When spinel Sc2MgS4 is calculated with PBE, the cell volume per atom is 22 Å3/atom. Experimentally, Sc2MgS4 (Fd-3m) has a volume of 21.43 Å³/atom (diffraction).

When AlInScN3 (space group P3m1) is calculated with MACE-MPA-0 (machine-learned potential), the cell volume per atom is 11 Å3/atom.

We ran r2SCAN on Zn2Sr2As3 (space group C2/m) and found that its cell volume per atom is 24 Å3/atom. Experiment gives it a volume of 23.86 Å³/atom (173 K, diffraction).

We ran r²SCAN+D4 on Sc2O3 (space group R-3c) and found that its cell volume per atom is 12 Å3/atom. As measured, Sc2O3 (Ia-3) has a volume of 11.92 Å³/atom (diffraction).

When PtGeI6 (space group R-3) is calculated with r²SCAN+D4, the cell volume per atom is 39 Å3/atom.

When Mo2TiC2 (space group P-3m1) is calculated with r2SCAN, the cell volume per atom is 11 Å3/atom.

When GeSbI (space group P3m1) is calculated with r²SCAN+D4, the cell volume per atom is 35 Å3/atom.

We ran r²SCAN+rVV10 on Cs2AgICl6 (space group I4/mmm) and found that its cell volume per atom is 32 Å3/atom.